formula	symmetry	lab value	theory	result
Hf2N2S	P63/mmc	-	DFT (PBE)	lowest zone-center optical phonon frequency (negative if imaginary) 49.24 cm-1; mean electronic dielectric constant ε<sub>∞</sub> 8.637; directionally averaged long-wavelength refractive index 2.939
tetragonal BGaAs<sub>2</sub>	P-4m2, tetragonal	-	PET-OMAD-S (machine-learned potential)	elastic constant C<sub>44</sub> 69.63 GPa; Poisson's ratio (Voigt–Reuss–Hill average) 0.244; Vickers hardness (empirical model) 8.629 GPa; longitudinal sound velocity v<sub>l</sub> (polycrystalline) 5.602 km/s; v<sub>t</sub> (polycrystal) 3.262 km/s; elastic-constant Debye temperature T<sub>D</sub> 412.6 K
rock-salt calcium selenide	Fm-3m, cubic	bulk modulus = 51 GPa (equation of state)	DFT (PBEsol)	bulk modulus K 52 GPa
rhombohedral LiYSe<sub>2</sub>	R-3m, rhombohedral	-	PET-OMAD-S (machine-learned potential)	V/N 22.2 Å^3/atom